1. Heusler NbCo2Al (Fm-3m), +4.5% shear strain between [001] and [110]: PBEsol+SOC mean density of states in a window of roughly ±0.2 eV centred on EF 0.380 states/eV per atom, maximum spin magnetic moment on a single atom 1.000 μB, magnitude of the largest atomic orbital magnetic moment 0.036 μB; vs experiment: unstrained NbCo2Al (Fm-3m): ordered moment 0.67 μB (for Co)
2. rock-salt HfN (Fm-3m): DFT (PBEsol) mean density of states in a window of roughly ±0.2 eV centred on EF 0.300 states/eV per atom, Fermi-surface average of vF 11.03 10⁵ m/s, ħω_p (directional average) 9.334 eV, direction-averaged resistivity scaling figure of merit (ρ0λ) 6.454 10⁻¹⁶ Ω m²; vs experiment: HfN (Fm-3m): plasma energy 7.3 eV (film, 295 K, Drude-Lorentz fit to published optical spectra)